DFT results

Task: estimate the HSE06 result for tetragonal AgCuHgSnS4 (I-4).
Answer: computed band gap 0.83 eV

Task: estimate the HSE06 result for orthorhombic CaAu5Si2 (Immm) (-1% uniaxial strain along [010]).
Answer: computed band gap 0.00 eV

Q: What does PBE0 give for monoclinic CsRbKAt3 (C2/m)?
A: The computed band gap is 4.55 eV.

Q: What does HSE06 give for BaMoO3 (Cm)?
A: The computed band gap is 0.95 eV.

Task: estimate the r2SCAN result for cubic Fe2CrGe (F-43m).
Answer: computed band gap 0.00 eV

Q: What does HSE06 give for orthorhombic BaReO4Cl (Pmn21)?
A: The computed band gap is 4.77 eV.

Task: estimate the BEEF-vdW result for tetragonal RuBi4I2 (I4/m).
Answer: computed band gap 0.47 eV

Task: estimate the HSE06 result for cubic BaSrZnWO6 (F-43m).
Answer: computed band gap 4.52 eV
Measurements on BaSrZnWO6 (Fm-3m) find a band gap of 3.5 eV (powder, 295 K, diffuse reflectance).